Simulation summary

YbAgGa2 (Pnma)
functional: DFT-r2SCAN
density of states at the Fermi energy: 0.64 per eV per atom

tetragonal K2HgSnTe4 (I-42m)
functional: MACE-MPA-0 (machine-learned potential)
bulk modulus: 15 GPa

monoclinic Hf(TeO3)2 (P21)
functional: r²SCAN+rVV10
bulk modulus: 39 GPa

monoclinic NaNiO2
functional: DFT-r2SCAN
bulk modulus: 132 GPa
observed: bulk modulus = 119.6 GPa (monoclinic Jahn-Teller distorted layered, 290 K, high-pressure neutron powder diffraction)

hexagonal CeRhSn (P-62m)
functional: DFT-r2SCAN
unscreened plasma frequency: 1.10 eV
rms band velocity at the Fermi level: 0.77 ×10⁵ m/s
ρλ: 39.9 ×10⁻¹⁶ Ω m²
minimum unscreened plasma frequency: 0.99 eV
largest principal plasma frequency: 1.29 eV
ρ_0λ along the best axis: 30.3 ×10⁻¹⁶ Ω m²

ScAl3(100)/orthorhombic BaTiO3(100) junction
functional: r²SCAN+rVV10
shortest distance across the interface: 2.38 Å
interfacial dipole: -0.70 eV

Pd5Ga2Al (Pbam)
functional: DFT-r2SCAN
formation energy per atom: -0.70 eV per atom

cubic V3Fe5 (Im-3m)
functional: DFT-r2SCAN
magnetic moment: 0.82 μ_B/atom

amorphous Co65B22Zr13
functional: DFT-r2SCAN
remark: a learned potential made the glass
density ρ: 7.90 g/cc

hexagonal Hf2V3Ge (P63/mmc)
functional: DFT-r2SCAN
imaginary dielectric function ε_2 (interband only) at 0.5 eV: 70
imaginary dielectric function ε_2 (interband only) at 0.75 eV: 55
imaginary dielectric function ε_2 (interband only) at 1 eV: 46
imaginary dielectric function ε_2 (interband only) at 1.25 eV: 38
imaginary dielectric function ε_2 (interband only) at 1.5 eV: 30
imaginary dielectric function ε_2 (interband only) at 2 eV: 21

triclinic Ba3SrCa2W2O12 (P1), electron carriers
functional: HSE06 + SOC
thermopower S with 1e+18 carriers/cm³ at 300 K: -593 μV K⁻¹
thermopower S with 1e+19 carriers/cm³ at 300 K: -397 μV K⁻¹
thermopower S with 1e+20 carriers/cm³ at 300 K: -214 μV K⁻¹
thermopower S with 1e+21 carriers/cm³ at 300 K: -72 μV K⁻¹

triclinic MgV5O10 (P1)
functional: r²SCAN+U
E_above_hull: 91 meV/atom
density ρ: 4.14 g/cc